{"formula": "Ba4Mg3Ag", "sg": "P4/mmm, tetragonal", "xc": "DFT (r2SCAN)", "N_5d(EF) of Ba in states/(eV·Ba atom)": 1.26, "N_4d(EF) of Ag in states/(eV·Ag atom)": 0.035}
{"formula": "T′-lanthanum cuprate", "experiment": "La2CuO4 (Cmce): volume 13.58 Å³/atom (diffraction)", "xc": "DFT (r2SCAN)", "V/N [Å³ per atom]": 14}
{"formula": "La2Pd4AlSn3", "sg": "P-4m2, tetragonal", "xc": "DFT (r2SCAN)", "calculated VBM–CBM gap [eV]": 0.0}
{"formula": "SrPd4In6", "sg": "I-42m, tetragonal", "xc": "DFT (r2SCAN)", "real part of the dielectric function at 633 nm": 0.47, "optical dielectric constant (imaginary part, 633 nm)": 23}
{"formula": "amorphous Sn33.33O66.67", "case": "vacant Sn site (Va_Sn), mean over sites", "xc": "hybrid DFT (HSE06)", "remark": "this method failed its lab check; a learned potential made the glass; often metastable", "transition level ε(2-/3-) measured from the VBM [eV]": 2.72, "transition level ε(2-/3-) measured down from the CBM [eV]": -0.42, "transition level ε(2-/4-) measured from the VBM [eV]": 2.40, "transition level ε(2-/4-) measured down from the CBM [eV]": -0.09}
{"formula": "CsRbCaCl4", "sg": "I4mm", "case": "-2.4% biaxial strain in the (001) plane", "xc": "DFT-PBEsol", "strain energy per atom [meV per atom]": 6.098, "average in-plane normal stress (+ tensile, − compressive) [GPa]": -1.290}
{"formula": "Ba2BiFeS5", "sg": "Pnma", "case": "at 300 K", "xc": "r2SCAN+rVV10", "upper cut-off frequency enclosing 50% of the integrated spectral thermal conductivity κ(ω) [cm⁻¹]": 29, "upper cut-off frequency enclosing 90% of the integrated spectral thermal conductivity κ(ω) [cm⁻¹]": 73}
{"formula": "L12 ZrRh3", "case": "+3.6% biaxial strain in the (111) plane, other dimensions held", "xc": "DFT (r2SCAN)", "remark": "without LO-TO splitting", "top zone-centre optical mode [cm⁻¹]": 183}